Computed values

PtZrBa₂O₆ (space group Fm3̄m) / r2SCAN / lowest optical-branch frequency at the BZ center (negative for an imaginary mode): 117.9 1/cm / directionally averaged linear coefficient of thermal expansion (CTE) at 300 K: 6.886 10⁻⁶/K / average Grüneisen parameter at 300 K: 1.494 / constant-pressure heat capacity at 300 K: 203.6 J/(mol K) / entropy at 298.15 K: 228.6 J/(mol K)
Al₃Ga₂Sb₅ (space group C2) / PET-OMAD-S (machine-learned potential) / lowest optical-branch frequency at the BZ center (negative for an imaginary mode): 67.75 1/cm / directionally averaged linear coefficient of thermal expansion (CTE) at 300 K: 4.500 10⁻⁶/K / average Grüneisen parameter at 300 K: 0.498 / constant-pressure heat capacity at 300 K: 232.3 J/(mol K) / entropy at 298.15 K: 352.2 J/(mol K)
ZrS2 (space group C2/m) / r2SCAN / lowest optical-branch frequency at the BZ center (negative for an imaginary mode): 70.97 1/cm / directionally averaged linear coefficient of thermal expansion (CTE) at 300 K: 10.21 10⁻⁶/K / average Grüneisen parameter at 300 K: 0.824 / constant-pressure heat capacity at 300 K: 68.58 J/(mol K) / entropy at 298.15 K: 90.06 J/(mol K); vs measured: ZrS2 (P-3m1): linear thermal expansion coefficient 11.7 10⁻⁶/K (300 to 1273 K), heat capacity 68.8 J/(mol K) (298 K), standard entropy 18.7 cal/(mol K) (298 K)
HfPtSi (space group F-43m) / r2SCAN / lowest optical-branch frequency at the BZ center (negative for an imaginary mode): 183.5 1/cm / directionally averaged linear coefficient of thermal expansion (CTE) at 300 K: 6.133 10⁻⁶/K / average Grüneisen parameter at 300 K: 1.581 / constant-pressure heat capacity at 300 K: 69.81 J/(mol K) / entropy at 298.15 K: 93.87 J/(mol K)
2H-silver aluminum oxide (AgAlO2) / PET-OMAD-S (machine-learned potential) / lowest optical-branch frequency at the BZ center (negative for an imaginary mode): 53.38 1/cm / directionally averaged linear coefficient of thermal expansion (CTE) at 300 K: 7.613 10⁻⁶/K / linear thermal expansion coefficient perpendicular to the c axis at 300 K: 9.617 10⁻⁶/K / linear thermal expansion coefficient parallel to the c axis at 300 K: 3.604 10⁻⁶/K / average Grüneisen parameter at 300 K: 1.322 / constant-pressure heat capacity at 300 K: 74.72 J/(mol K)
AlV (space group Cmmm) / r2SCAN / lowest optical-branch frequency at the BZ center (negative for an imaginary mode): 236.1 1/cm / directionally averaged linear coefficient of thermal expansion (CTE) at 300 K: 8.390 10⁻⁶/K / average Grüneisen parameter at 300 K: 1.489 / constant-pressure heat capacity at 300 K: 44.64 J/(mol K) / entropy at 298.15 K: 44.34 J/(mol K)
GaCuBeSe₃ (space group Cm) / PET-OMAD-S (machine-learned potential) / lowest optical-branch frequency at the BZ center (negative for an imaginary mode): 66.88 1/cm / directionally averaged linear coefficient of thermal expansion (CTE) at 300 K: 7.842 10⁻⁶/K / average Grüneisen parameter at 300 K: 0.868 / constant-pressure heat capacity at 300 K: 135.60 J/(mol K) / entropy at 298.15 K: 191.28 J/(mol K)
Sr₂BaTe₃ (space group P3̄m1) / PET-OMAD-S (machine-learned potential) / lowest optical-branch frequency at the BZ center (negative for an imaginary mode): 58.82 1/cm / directionally averaged linear coefficient of thermal expansion (CTE) at 300 K: 15.45 10⁻⁶/K / linear thermal expansion coefficient perpendicular to the c axis at 300 K: 21.95 10⁻⁶/K / linear thermal expansion coefficient parallel to the c axis at 300 K: 2.451 10⁻⁶/K / average Grüneisen parameter at 300 K: 1.405 / constant-pressure heat capacity at 300 K: 150.06 J/(mol K)
HgCdS₂ (space group I4̄2d) / r2SCAN / lowest optical-branch frequency at the BZ center (negative for an imaginary mode): 27.52 1/cm / directionally averaged linear coefficient of thermal expansion (CTE) at 300 K: 2.150 10⁻⁶/K / average Grüneisen parameter at 300 K: 0.256 / constant-pressure heat capacity at 300 K: 93.44 J/(mol K) / entropy at 298.15 K: 162.92 J/(mol K)
Al2B4N3P3 (space group C222) / r2SCAN / lowest optical-branch frequency at the BZ center (negative for an imaginary mode): 188.5 1/cm / directionally averaged linear coefficient of thermal expansion (CTE) at 300 K: 3.598 10⁻⁶/K / average Grüneisen parameter at 300 K: 0.811 / constant-pressure heat capacity at 300 K: 180.6 J/(mol K) / entropy at 298.15 K: 124.4 J/(mol K)
BaMoO₄ (barium molybdate) (space group I4₁/amd) / r2SCAN / lowest optical-branch frequency at the BZ center (negative for an imaginary mode): 54.43 1/cm / directionally averaged linear coefficient of thermal expansion (CTE) at 300 K: 4.169 10⁻⁶/K / average Grüneisen parameter at 300 K: 0.415 / constant-pressure heat capacity at 300 K: 116.52 J/(mol K) / entropy at 298.15 K: 156.96 J/(mol K); vs measured: BaMoO4 (I41/a): linear thermal expansion coefficient 8.53 10⁻⁶/K (powder, 298 to 1273 K, high-temperature X-ray diffraction), heat capacity 118.4 J/(mol K) (298.15 K, low-temperature calorimetry), standard entropy 33 cal/(mol K) (298 K)
MoAs (space group P-6m2) / PBEsol / lowest optical-branch frequency at the BZ center (negative for an imaginary mode): 287.8 1/cm / directionally averaged linear coefficient of thermal expansion (CTE) at 300 K: 6.089 10⁻⁶/K / average Grüneisen parameter at 300 K: 1.496 / constant-pressure heat capacity at 300 K: 46.44 J/(mol K) / entropy at 298.15 K: 54.06 J/(mol K)
AlAgSiTe₄ (space group I4̄) / r2SCAN / lowest optical-branch frequency at the BZ center (negative for an imaginary mode): 45.86 1/cm / directionally averaged linear coefficient of thermal expansion (CTE) at 300 K: 10.89 10⁻⁶/K / average Grüneisen parameter at 300 K: 0.826 / constant-pressure heat capacity at 300 K: 164.92 J/(mol K) / entropy at 298.15 K: 280.84 J/(mol K)
Ba₂SbCl (space group R3̄m) / PBEsol / lowest optical-branch frequency at the BZ center (negative for an imaginary mode): 72.25 1/cm / directionally averaged linear coefficient of thermal expansion (CTE) at 300 K: 27.34 10⁻⁶/K / average Grüneisen parameter at 300 K: 1.587 / constant-pressure heat capacity at 300 K: 102.08 J/(mol K) / entropy at 298.15 K: 196.72 J/(mol K)
NiNb (space group P4/mmm) / PBEsol / lowest optical-branch frequency at the BZ center (negative for an imaginary mode): 186.4 1/cm / directionally averaged linear coefficient of thermal expansion (CTE) at 300 K: 9.129 10⁻⁶/K / average Grüneisen parameter at 300 K: 1.984 / constant-pressure heat capacity at 300 K: 48.96 J/(mol K) / entropy at 298.15 K: 64.64 J/(mol K)
Al₅GaN₅As (space group R3) / PBEsol / lowest optical-branch frequency at the BZ center (negative for an imaginary mode): 137.2 1/cm / relative permittivity ε_r (electronic contribution, averaged over directions): 6.117 / directionally averaged linear coefficient of thermal expansion (CTE) at 300 K: 3.885 10⁻⁶/K / average Grüneisen parameter at 300 K: 0.774 / constant-pressure heat capacity at 300 K: 211.1 J/(mol K) / entropy at 298.15 K: 177.0 J/(mol K)
HfZrO₄ (HZO) (space group P2/c) / r2SCAN / lowest optical-branch frequency at the BZ center (negative for an imaginary mode): 113.7 1/cm / directionally averaged linear coefficient of thermal expansion (CTE) at 300 K: 1.100 10⁻⁶/K / average Grüneisen parameter at 300 K: 0.283 / constant-pressure heat capacity at 300 K: 113.94 J/(mol K) / entropy at 298.15 K: 116.04 J/(mol K)
MgCu2In (space group Fm-3m) / PBEsol / lowest optical-branch frequency at the BZ center (negative for an imaginary mode): 107.1 1/cm / directionally averaged linear coefficient of thermal expansion (CTE) at 300 K: 20.62 10⁻⁶/K / average Grüneisen parameter at 300 K: 2.267 / constant-pressure heat capacity at 300 K: 99.56 J/(mol K) / entropy at 298.15 K: 151.68 J/(mol K)
AlYN₂ (space group C2/m) / r2SCAN / lowest optical-branch frequency at the BZ center (negative for an imaginary mode): 157.3 1/cm / directionally averaged linear coefficient of thermal expansion (CTE) at 300 K: 4.609 10⁻⁶/K / average Grüneisen parameter at 300 K: 0.839 / constant-pressure heat capacity at 300 K: 72.28 J/(mol K) / entropy at 298.15 K: 64.92 J/(mol K)
AuZr (space group P4/nmm) / PBEsol / lowest optical-branch frequency at the BZ center (negative for an imaginary mode): 93.23 1/cm / directionally averaged linear coefficient of thermal expansion (CTE) at 300 K: 9.181 10⁻⁶/K / average Grüneisen parameter at 300 K: 1.895 / constant-pressure heat capacity at 300 K: 49.54 J/(mol K) / entropy at 298.15 K: 79.18 J/(mol K)
Ca5S4Se (space group I4/mmm) / PET-OMAD-S (machine-learned potential) / lowest optical-branch frequency at the BZ center (negative for an imaginary mode): 63.91 1/cm / directionally averaged linear coefficient of thermal expansion (CTE) at 300 K: 13.98 10⁻⁶/K / average Grüneisen parameter at 300 K: 1.460 / constant-pressure heat capacity at 300 K: 236.7 J/(mol K) / entropy at 298.15 K: 305.1 J/(mol K)
open-framework silicon (Si24) / r2SCAN / lowest optical-branch frequency at the BZ center (negative for an imaginary mode): 59.32 1/cm / directionally averaged linear coefficient of thermal expansion (CTE) at 300 K: 1.957 10⁻⁶/K / average Grüneisen parameter at 300 K: 0.324 / constant-pressure heat capacity at 300 K: 2.392 k_B per atom / entropy at 298.15 K: 2.367 k_B per atom; vs measured: Si (Fd-3m): linear thermal expansion coefficient 2.6 10⁻⁶/K (substrate), Grüneisen parameter 0.44 (single crystal, 300 K); Si (diamond, Fd-3m): heat capacity 20 J/(mol K) (300 K), standard entropy 19 J/(mol K) (298 K)
InCuPdHf (space group F4̄3m) / PET-OMAD-S (machine-learned potential) / lowest optical-branch frequency at the BZ center (negative for an imaginary mode): 110.2 1/cm / directionally averaged linear coefficient of thermal expansion (CTE) at 300 K: 13.57 10⁻⁶/K / average Grüneisen parameter at 300 K: 2.315 / constant-pressure heat capacity at 300 K: 99.60 J/(mol K) / entropy at 298.15 K: 165.64 J/(mol K)
RhIrScMg (space group F4̄3m) / PBEsol / lowest optical-branch frequency at the BZ center (negative for an imaginary mode): 147.0 1/cm / directionally averaged linear coefficient of thermal expansion (CTE) at 300 K: 9.310 10⁻⁶/K / average Grüneisen parameter at 300 K: 1.745 / constant-pressure heat capacity at 300 K: 94.44 J/(mol K) / entropy at 298.15 K: 123.36 J/(mol K)
BaAg2Te2 (space group I4/mmm) / PBEsol / lowest optical-branch frequency at the BZ center (negative for an imaginary mode): 53.64 1/cm / directionally averaged linear coefficient of thermal expansion (CTE) at 300 K: 25.28 10⁻⁶/K / linear thermal expansion coefficient perpendicular to the c axis at 300 K: 35.22 10⁻⁶/K / linear thermal expansion coefficient parallel to the c axis at 300 K: 5.397 10⁻⁶/K / average Grüneisen parameter at 300 K: 2.432 / constant-pressure heat capacity at 300 K: 129.75 J/(mol K)
HfN (space group P63/mmc) / PET-OMAD-S (machine-learned potential) / lowest optical-branch frequency at the BZ center (negative for an imaginary mode): 123.8 1/cm / directionally averaged linear coefficient of thermal expansion (CTE) at 300 K: 8.346 10⁻⁶/K / linear thermal expansion coefficient perpendicular to the c axis at 300 K: 5.330 10⁻⁶/K / linear thermal expansion coefficient parallel to the c axis at 300 K: 14.38 10⁻⁶/K / average Grüneisen parameter at 300 K: 2.151 / constant-pressure heat capacity at 300 K: 40.12 J/(mol K); vs measured: HfN (Fm-3m): heat capacity 40.4 J/(mol K); HfN (cubic B1, Fm-3m): linear thermal expansion coefficient 6.9 10⁻⁶/K (273 to 1273 K); HfN (fcc, Fm-3m): linear thermal expansion coefficient 6.9 10⁻⁶/K
MgPb₂Se₃ (space group P3̄m1) / PET-OMAD-S (machine-learned potential) / lowest optical-branch frequency at the BZ center (negative for an imaginary mode): 41.82 1/cm / directionally averaged linear coefficient of thermal expansion (CTE) at 300 K: 15.41 10⁻⁶/K / linear thermal expansion coefficient perpendicular to the c axis at 300 K: 58.10 10⁻⁶/K / linear thermal expansion coefficient parallel to the c axis at 300 K: -69.97 10⁻⁶/K / average Grüneisen parameter at 300 K: 1.504 / constant-pressure heat capacity at 300 K: 148.98 J/(mol K)
Ca₄P₂O (space group I4/mmm) / PBEsol / lowest optical-branch frequency at the BZ center (negative for an imaginary mode): 102.5 1/cm / directionally averaged linear coefficient of thermal expansion (CTE) at 300 K: 15.55 10⁻⁶/K / linear thermal expansion coefficient perpendicular to the c axis at 300 K: 10.93 10⁻⁶/K / linear thermal expansion coefficient parallel to the c axis at 300 K: 24.78 10⁻⁶/K / average Grüneisen parameter at 300 K: 1.749 / constant-pressure heat capacity at 300 K: 161.77 J/(mol K)
B₂AsSb (space group P4̄m2) / PBEsol / lowest optical-branch frequency at the BZ center (negative for an imaginary mode): 152.2 1/cm / directionally averaged linear coefficient of thermal expansion (CTE) at 300 K: 4.412 10⁻⁶/K / linear thermal expansion coefficient perpendicular to the c axis at 300 K: 4.515 10⁻⁶/K / linear thermal expansion coefficient parallel to the c axis at 300 K: 4.207 10⁻⁶/K / average Grüneisen parameter at 300 K: 0.834 / constant-pressure heat capacity at 300 K: 72.40 J/(mol K)
AuCa₂As (space group Fm3̄m) / r2SCAN / lowest optical-branch frequency at the BZ center (negative for an imaginary mode): 66.49 1/cm / directionally averaged linear coefficient of thermal expansion (CTE) at 300 K: 18.29 10⁻⁶/K / average Grüneisen parameter at 300 K: 1.809 / constant-pressure heat capacity at 300 K: 99.40 J/(mol K) / entropy at 298.15 K: 170.88 J/(mol K)
RhIr (space group P6̄m2) / PBEsol / lowest optical-branch frequency at the BZ center (negative for an imaginary mode): 148.4 1/cm / directionally averaged linear coefficient of thermal expansion (CTE) at 300 K: 6.839 10⁻⁶/K / linear thermal expansion coefficient perpendicular to the c axis at 300 K: 6.351 10⁻⁶/K / linear thermal expansion coefficient parallel to the c axis at 300 K: 7.816 10⁻⁶/K / average Grüneisen parameter at 300 K: 2.372 / constant-pressure heat capacity at 300 K: 50.02 J/(mol K)
PdAl2 (space group P-62m) / r2SCAN / lowest optical-branch frequency at the BZ center (negative for an imaginary mode): 37.90 1/cm / directionally averaged linear coefficient of thermal expansion (CTE) at 300 K: 14.42 10⁻⁶/K / average Grüneisen parameter at 300 K: 2.231 / constant-pressure heat capacity at 300 K: 70.89 J/(mol K) / entropy at 298.15 K: 86.82 J/(mol K)